First-principles data

| crystal | symmetry | system | functional | result | expt. |
|---|---|---|---|---|---|
| hexagonal lanthanum sesquioxide | P-3m1, no. 164 | Si substituting for La neighboring interstitial H | PBE0 | pair binding energy (positive = bound) for Si_La• + H_i• -> (Si_La–H_i)•• 0.78 eV; pair binding energy (positive = bound) for Si_La• + H_i′ -> (Si_La–H_i)× 0.36 eV; pair binding energy (positive = bound) for Si_La′ + H_i′ -> (Si_La–H_i)′′ 0.20 eV | - |
| BiMg2O2(PO4) | Pnma, no. 62 | Sn substituting for Bi | DD-RSH-CAM | (+/0) defect level above the top of the valence band 2.50 eV; (+/0) defect level below the bottom of the conduction band 4.06 eV; (0/-) defect level above the top of the valence band 3.53 eV; (0/-) defect level below the bottom of the conduction band 3.02 eV | - |
| Ba6Ir2In | Immm, no. 71 | - | r2SCAN | electron population outside the atomic regions per formula unit 0.19 | - |
| La3AlVS7 | P6_3, no. 173 | at T = 600 K | r2SCAN | phononic part of the thermal conductivity for heat flow along the crystallographic a axis 1.0 W m⁻¹ K⁻¹; lattice thermal conductivity along [010] 1.0 W m⁻¹ K⁻¹; lattice thermal conductivity κl in the c direction 1.6 W m⁻¹ K⁻¹ | - |
| Ba3Mn2IrO9 | R-3m, no. 166 | (10-11) surface plane, BaO-terminated, with Ba beneath and, on the other side, Ba-terminated, with O beneath | r2SCAN | γ_avg 0.78 J m⁻²; average of the principal surface stresses (mean of both faces, tension positive) 1.0 N/m | - |
| MgPtPdAl | F-43m, no. 216 | - | PBEsol | volume 14.7 Å3/atom | - |
| La6WO12 | R-3, no. 148 | - | r2SCAN | principal EFG component Vzz at the La site -19.9 ×10²¹ V/m²; La-site field-gradient asymmetry parameter 0.55; magnitude of the La quadrupole coupling constant 99.2 MHz; highest La NQR frequency 20.6 MHz; principal EFG component Vzz at the W site 15.1 ×10²¹ V/m²; W-site field-gradient asymmetry parameter 0.00 | - |
| Ni5Sb | Cmme, no. 67 | - | r2SCAN | ρλ along the worst axis 29.4 ×10⁻¹⁶ Ω m² | - |
| hafnium metal (Hf) | P6_3/mmc, no. 194 | - | PBEsol + SOC | electron-phonon coupling strength 0.89; partial λ of the lowest three phonon branches relative to λ_tot 39 %; Tc 5.3 K; Tc^aniso 5.4 K; critical temperature Tc estimated with McMillan's equation 5.4 K; Tc^AD 5.7 K | Hf (hcp, P63/mmc): electron–phonon coupling constant 0.41 (by McMillan's formula, from Tc and Debye temperature with mu* = 0.17); Hf (hexagonal, P63/mmc): superconducting temperature 0.13 K |
| InGa3P2Sb2 | P-4m2, no. 115 | ε_biax = -2% in the (001) plane | PET-MAD-S 1.6 (machine-learned potential) | lowest zone-centre optic mode frequency (negative when imaginary) 54.91 1/cm | - |
| ZrTiPdCu | P4mm, no. 99 | - | r2SCAN | principal EFG component Vzz at the Zr site 1.90 ×10²¹ V/m²; Zr-site field-gradient asymmetry parameter 0.00; magnitude of the Zr quadrupole coupling constant 8.09 MHz; highest Zr NQR frequency 2.43 MHz; principal EFG component Vzz at the Ti site 1.49 ×10²¹ V/m²; Ti-site field-gradient asymmetry parameter 0.00 | - |
| triclinic disilver dimolybdate | - | electrons as charge carriers | HSE06 + SOC | thermoelectric power at room temperature and a carrier density of 1e+18 cm⁻³ -672 μV K⁻¹; thermoelectric power at room temperature and a carrier density of 1e+19 cm⁻³ -474 μV K⁻¹; thermoelectric power at room temperature and a carrier density of 1e+20 cm⁻³ -278 μV K⁻¹; thermoelectric power at room temperature and a carrier density of 1e+21 cm⁻³ -108 μV K⁻¹ | - |
| La2PtAu3Sn4 | P-4m2, no. 115 | - | r2SCAN | optical dielectric constant (real part, 633 nm) -2.6; absorptive part ε2 of the complex permittivity for 633 nm light 19 | - |
| calcite-type cadmium(II) carbonate | - | pressure: 3 GPa | PBEsol | volume 11.2 Å3/atom | CdCO3 (R-3c) at ambient pressure: volume 11.39 Å³/atom (diffraction) |
| CaGeAs2 | I-42d, no. 122 | - | r²SCAN+rVV10 | heat of formation -0.60 eV atom⁻¹ | - |
| RbKGa3 | I4/mmm, no. 139 | - | r2SCAN | electron effective mass for density of states calculations 0.66 m₀; NC (300 K) 1.3e+19 per cm³; gap to the next-higher conduction band 0.22 eV; hole effective mass 0.86 m₀; mh* (DOS) 2.0 m₀; effective density of states for holes at room temperature 7e+19 per cm³ | - |